Calculated properties

HSE predicts that AuBrCl2 [C2/m] has a theoretical VBM–CBM gap of 1.92 eV. GGA-PBE gives Nb7Ga [Im-3m] a heat of formation of -0.07 eV atom⁻¹. GGA-PBEsol predicts that bcc elemental tantalum ((001) biaxial strain, ε = +1.5%) has a calculated density of 16.80 g/cc, a ⟨d_NN⟩ of 2.854 Å, a shortest Ta–neighbor distance in the first coordination shell of 2.854 Å, a maximum first-shell Ta–neighbour separation r_max of 2.854 Å and a perpendicular strain ε_⊥ along the (001) normal of -1.757 %. In the lab, unstrained Ta (Im-3m) shows a density of 16600 kg/m³ (at STP). GGA-PBE gives Lu7Ir2Se2 [Imm2] a net magnetization of 0.00 μB per atom. DFT-LDA predicts that a freestanding sheet of boron nitride [Fmm2, No. 42] (2 layers thick) has a cleavage energy of 0.15 J m-2. r2SCAN+rVV10 predicts that NiRuTaTe₂ [P2₁, No. 4] has a ΔE vs. competing phases of 47 meV atom⁻¹ and a D(E_F) of 0.52 per eV per atom. r²SCAN predicts that Mg₂Tl [I4₁/amd, No. 141] has a hyperbolic bandwidth of 0.00 eV, a C* (CIE L*C*h) of 1, a L* colour parameter of 93, an a* of 0.00, a yellowness (b*) of -1 and a smallest eigenvalue of the plasma frequency tensor of 5.58 eV. GGA-PBE predicts that LiCrC [F4̄3m, No. 216] has a heat of formation of 0.23 eV atom⁻¹. VASP (PBE+U) gives the magnesium–phosphorus complex in GaN a level position in the gap, E_t − E_VBM of 0.7199 eV, a temperature of the DLTS peak of 310 K, a luminescence photon energy of 2.25 eV and an electron capture coefficient (radiative) of 0.894 10⁻¹³ cm³/s. r²SCAN predicts that HfCrB₄ [Pbam, No. 55] has a calculated density of 8.52 g/cc, a ΔE vs. competing phases of 24 meV atom⁻¹, an E_coh per atom of 6.46 eV atom⁻¹ and a D(E_F) of 0.27 per eV per atom. PET-OMAD-S (machine-learned potential) predicts that AgNi2Sn [Fm-3m] has a volume of 14.0 Å³ per atom. r2SCAN+rVV10 predicts that PbAl2S4 [I4] has a volume of 22.9 Å³ per atom. r²SCAN gives HfWSi [Pnma, No. 62] a solar absorption efficiency of a flat surface of 45 %, a negative of the ratio of the real to the imaginary part of the permittivity at 633 nm of 0.00, a 633 nm reflectivity of 51 %, a reflectance contrast between polarisations at 633 nm of 2 points and a second-largest principal plasma energy ħω_p as a fraction of the largest of 0.88. DD-r2SCANH with spin-orbit coupling gives SrCa(CO₃)₂ [R3̄, No. 148] an excess of the smallest direct bandgap over the fundamental bandgap at the DD-r2SCANH level of 0.18 eV. HSE predicts that Sr2BN2(N3) [C2/m] has a theoretical direct gap E_g^dir of 3.82 eV, a calculated density of 2.90 g/cc and a ΔE vs. competing phases of 43 meV atom⁻¹. DD-RSH-CAM with spin-orbit coupling gives InBr [Cmcm] a theoretical VBM–CBM gap of 1.30 eV. Experimentally, it has a band gap of 2.13 eV (an indirect exciton gap, at 2 K, by wavelength-modulated absorption, on a single crystal).